Computed values

crystal; symmetry; system; theory; remark; result; experimental value
Sc2Zn16Sn; R3m, no. 160; -; r2SCAN; -; "volume-normalized absorption cross section of a small nanosphere in water (400–700 nm) 7.7 μm²/μm³; volume-normalized absorption cross section of a small nanosphere in water (700–1350 nm) 3.7 μm²/μm³"; -
CsAuCdSe2; Cmme; +1.5% biaxial strain in the (001) plane, other dimensions held; PBEsol; -; "lowest optical phonon frequency at Γ (imaginary shown as negative) 26.37 1/cm; ε∞ (isotropic average) 5.813; long-wavelength refractive index n∞ averaged over polarisation directions 2.411"; -
BaAgIn2Ga; I4mm; -; r2SCAN; -; "width of the energy range where the principal components of Re ε differ in sign 0.00 eV; average imaginary part of the interband relative permittivity (800–2500 nm) 21"; -
rocksalt ScN; Fm-3m, no. 225; (001) biaxial strain, ε = +0.5%; PBEsol; without LO-TO splitting; highest optical phonon frequency at Γ 314 1/cm; ScN (Fm-3m): highest zone-centre phonon = 340.7 cm⁻¹ (film, spectroscopic ellipsometry)